crystal; symmetry; case; functional; result; measured
NaNbO3 (sodium niobium oxide); R3c; -; r²SCAN; total-energy difference E − E_Cmcm -9.95 meV per atom; -
YAs2O4Cl; P2/c; -; r2SCAN+D4; "lowest zone-center optical phonon frequency 86 cm^-1; wavenumber of the highest vibrational mode at the Brillouin zone center with TO–LO splitting 820 cm^-1; minimum principal static dielectric constant εs,min 14.18"; -
KBaAlF6; F-43m; -; PBEsol, harmonic; "PBEsol frequency of the lowest zone-center optical mode (imaginary given as negative) 35 cm^-1; PBEsol maximum zone-center phonon frequency without the nonanalytic term 600 cm^-1; minimum phonon wavenumber over wave vectors that double the unit cell (DFT-PBEsol, negative when imaginary) 56 cm^-1; most negative phonon frequency (PBEsol, 0 if no imaginary modes) 0 cm^-1; upper edge of the PBEsol phonon spectrum 659 cm^-1; mean vibrational frequency calculated with the PBEsol functional 263 cm^-1"; -
LaAu2Cd3; P6/mmm; -; r²SCAN; ΔHf -0.49 eV/atom; -
NiTi2; P-3m1; -; r²SCAN; ΔHf -0.06 eV/atom; NiTi2 (Fd-3m): formation enthalpy -75.8 kJ/mol (by solution calorimetry)
TiMoH3; P4/nmm; ion: H, by: vacancy; the learned potential PET-MAD (on structures that it relaxed and DFT didn't); H vacancy migration barrier from a machine-learned potential 0.38 eV; -
Mo2ZnN; P-6m2; -; r²SCAN; K0 204 GPa; -
K2TeS2; Cmc21; start: r²SCAN; G0W0@r2SCAN; "minimum direct G0W0 band gap (r2SCAN starting point) 2.42 eV; minimum direct gap minus fundamental gap from G0W0 on top of r2SCAN 0.07 eV"; -